The atomic electron affinity of barium (Ba) is 0.14 eV.

Lanthanum (La) has an atomic electron affinity of 0.56 eV.

The atomic electron affinity of cerium (Ce) is 0.60 eV.

The atomic electron affinity of praseodymium (Pr) is 0.11 eV.

The atomic electron affinity of the neodymium (Nd) atom is 0.097 eV.

The atomic electron affinity of europium (Eu) is 0.12 eV.